Measured properties

Lu3Al5O12 (garnet, Ia-3d, Z = 8) by measurement -> unit cell volume 1688 Å³
TlSb4F13 (I-4, Z = 2, 295 K, diffraction) by measurement -> unit cell volume 611.6 Å³
C22H15Cl2O6P (P1, Z = 1, 293 K, diffraction) by measurement -> unit cell volume 536.7 Å³
VC (cubic, Fm-3m, Z = 4) by measurement -> unit cell volume 71.89 Å³
H7C6BrNCl (Pca21, 64 atoms per cell, 200 K, diffraction) by measurement -> unit cell volume 740.8 Å³
Cu2HgSnS4 (stannite, I-42m, Z = 2, 300 K) by measurement -> unit cell volume 337.1 Å³
UGe2 (Cmmm, 12 atoms per cell, single crystal, X-ray diffraction) by measurement -> unit cell volume 248.4 Å³
In2P3S9 (P21/c, Z = 4, diffraction) by measurement -> unit cell volume 1254 Å³